- Ba2Mn2Rh2As3P [C2], under an applied pressure of 1.5 GPa: r²SCAN lattice parameter a 5.686 Å, length of lattice vector b 12.40 Å, c 5.690 Å, volumetric mass density 7.001 g/cm³, mean nearest-neighbour distance 2.519 Å, smallest first-neighbour distance of rhodium 2.259 Å
- Cd3ZnSSe3 [P3m1]: r²SCAN lattice parameter a 8.383 Å, c 13.90 Å
- skutterudite rhodium triarsenide: vdW-DF2 lattice parameter a 8.875 Å; vs expt.: a = 8.443 Å
- MoNi4 [I4/m]: r²SCAN lattice parameter a 5.671 Å, c 3.521 Å, volumetric mass density 9.699 g/cm³, mean nearest-neighbour distance 2.507 Å; vs expt.: a = 5.731, c = 3.571 Å (ordered tetragonal)